Simulation summary

When He2NiO2 in R-3m, no. 166 is calculated with r2SCAN+rVV10, the mean atomic volume is 12 Å³/atom.
We ran PBEsol with the coupling to phonons on HRuTa2 in I4/mcm, no. 140 and found that its Sommerfeld constant γ is 13.29 mJ/(mol K²).
We ran r2SCAN on HfBeSi in P63/mmc and found that its formation energy per atom is -0.7 eV/atom.
We ran r2SCAN on CsLuS2 in R-3m, no. 166 and found that its orientationally averaged effective hole mass (harmonic average) is 0.543 m_0.
We ran r2SCAN on β-strontium aluminate in P6322, no. 182 and found that its theoretical smallest valence-to-conduction band separation at the same k-point is 4.32 eV. In the lab, SrAl2O4 (P21) shows an optical gap of 6.5 eV (onset of fundamental absorption in VUV spectra).
We ran r2SCAN+rVV10 on Bi2C4Ni in P21/m, no. 11 and found that its mean atomic volume is 16 Å³/atom.
We ran r2SCAN with spin-orbit coupling on TlBi(AsO4)2 in I-4 and found that its spin splitting at the top of the valence band with the r2SCAN meta-GGA is 2 meV, its spin splitting at the bottom of the conduction band with the r2SCAN meta-GGA is 0.000 meV, its r²SCAN conduction-band-edge Rashba constant is 0.00 eV Å and its valley splitting at the valence band maximum (r2SCAN) is 2 meV.
We ran PBEsol on Al2FeZr6 in P-62m, no. 189 and found that its D_calc is 6.22 g cm⁻³ and its density of states at the Fermi energy is 1.21 per eV per atom.
We ran PBEsol+DMFT at 600 K with U = 4.4 eV, paramagnetic on NaO6Si2V in C2/c, no. 15 (u: 4.4, double counting: following, kelvin: 600) and found that its energy gap from paramagnetic DMFT is 1.1 eV, its DMFT long-time local moment along one axis in the paramagnetic state, maximum over sites is 2.0 μB and its max. local √⟨m_z²⟩ (DMFT) is 2.15 μB.
We ran PBE on B2 ScRu in Pm-3m (-1% biaxial strain in the (001) plane) and found that its min. optical phonon freq. at Γ (imag. as negative) is 212.5 cm^-1.
When CoNi14In7 in Amm2 (compare: mixture) is calculated with PBEsol against the same mixture relaxed again, the formation energy with respect to competing phases (PBEsol) is 41 meV per atom.
We ran r2SCAN on delta′-niobium nitride (+2.4% biaxial strain in the (0001) plane) and found that its theoretical bandgap energy is 0.0 eV. Measurements on unstrained NbN (δ, cubic, Fm-3m) find a band gap of 0 eV (a metal, no gap).
When Ga3N2P in Imm2, no. 44 is calculated with PET-OMAD-S (machine-learned potential), the mean atomic volume is 14 Å³/atom.
When NTaW in P3m1, no. 156 is calculated with PBEsol, the θD^el is 362.2 K.
We ran r2SCAN on SrRh2BeSi in I4mm and found that its D_calc is 6.12 g cm⁻³, its atomisation energy per atom is 4.99 eV/atom and its density of states at the Fermi energy is 0.13 per eV per atom.
We ran r2SCAN on H8Mg2MnSr in P-3m1, no. 164 and found that its D_calc is 2.82 g cm⁻³, its decomposition energy ΔEd (compound minus competing phases) is -17 meV per atom and its atomisation energy per atom is 2.63 eV/atom.
We ran r2SCAN on Al2CuFe in I4/mmm, no. 139 and found that its magnetic moment is 0.0 μ_B/atom.
When CaZnOSe in P63mc is calculated with r2SCAN with independent particles and HSE06's gap, at long wavelengths, the zero-frequency birefringence at the independent-particle level is 0.120 and the static refractive index in the independent-particle approximation is 2.19.
We ran r2SCAN on GaMoNbO7 in R3, no. 146 and found that its D_calc is 3.22 g cm⁻³, its decomposition energy ΔEd (compound minus competing phases) is 33 meV per atom and its atomisation energy per atom is 5.81 eV/atom.
When Br2Hg2PRb in P-4m2, no. 115 is calculated with r2SCAN+rVV10, the mean atomic volume is 31 Å³/atom.
When B1 lanthanum phosphide (+1.5% uniaxial strain along [001]) is calculated with PBEsol, the theoretical bandgap energy is 0.0 eV.
When Al3CuPd2 in P-3m1, no. 164 is calculated with r2SCAN, the formation energy per atom is -0.7 eV/atom.
We ran r2SCAN+U on cobalt niobate in C2/c, no. 15 and found that its theoretical bandgap energy is 2.9 eV.
When P incorporated on the N sublattice in zinc-blende gallium nitride in F-43m, no. 216 (1 in 16) is calculated with PBE, the unit cell dimension a is 4.609 Å, the doped-site bond distance d_avg, averaged over the 4 nearest neighbours is 2.236 Å and the change in average atomic volume is 4.003 %.